DFT results

[DFT-HSE06] TiIn2NaI6 in P1: calculated smallest direct gap = 1.90 eV, calculated band gap including spin-orbit coupling = 1.76 eV
[DFT-HSE06] MnAg3Br6Cl2 in C2/m: calculated smallest direct gap = 0.48 eV
[DFT-HSE06] CoSO4 in F-43m: calculated smallest direct gap = 4.92 eV
[r²SCAN+rVV10] CuNaK4O2S in P4/mmm: calculated smallest direct gap = 1.48 eV
[GW (G0W0 from r²SCAN)] Cr2PbK2O8 in R-3m: calculated smallest direct gap = 4.70 eV, QP weight at the VBM = 0.74, spectral weight of the quasiparticle peak at the CBM = 0.74, calculated band gap including spin-orbit coupling = 4.36 eV, calculated smallest direct gap including spin–orbit coupling (SOC) = 4.51 eV
[r²SCAN+rVV10] AuBaS6 in P-1: calculated smallest direct gap = 0.37 eV, calculated band gap including spin-orbit coupling = 0.08 eV
[DFT-HSE06] alpha-GaCuO2: calculated smallest direct gap = 3.82 eV; vs observed: GaCuO2 (Pna21): optical gap = 1.47 eV (at an unstated temperature, by diffuse reflectance, on a powder)
[DFT-HSE06] IrRuO4 in I4_1md: calculated smallest direct gap = 1.03 eV
[DFT-HSE06] C12H13Br2N3Pd in P-1: calculated smallest direct gap = 3.75 eV, calculated band gap including spin-orbit coupling = 3.70 eV
[DFT-HSE06] NbTlCsBr6 in C2/c: calculated smallest direct gap = 1.52 eV
[DFT-HSE06] AgBiSnTe3 in P21/m: calculated smallest direct gap = 1.15 eV, calculated band gap including spin-orbit coupling = 0.56 eV, calculated smallest direct gap including spin–orbit coupling (SOC) = 0.78 eV
[r²SCAN+U] perovskite SnMnO3 in Pnma: calculated smallest direct gap = 1.66 eV, calculated band gap including spin-orbit coupling = 1.63 eV
[DFT-HSE06] MgZn2O3 in Cmc21: calculated smallest direct gap = 3.43 eV; vs observed: MgZn2O3 (alloy, P63mc): band gap = 3.99 eV (film, optical transmission)
[DFT-HSE06] Sc2O2S in P6_3/mmc: calculated smallest direct gap = 3.79 eV
[DFT-HSE06] Bi3GdO4Cl4 in Pmm2: calculated smallest direct gap = 3.80 eV, calculated band gap including spin-orbit coupling = 3.36 eV
[GW (G0W0 from r²SCAN)] Ti2CaBa3O8 in P-3m1: calculated smallest direct gap = 6.60 eV, QP weight at the VBM = 0.76, spectral weight of the quasiparticle peak at the CBM = 0.84, calculated band gap including spin-orbit coupling = 6.57 eV, calculated smallest direct gap including spin–orbit coupling (SOC) = 6.58 eV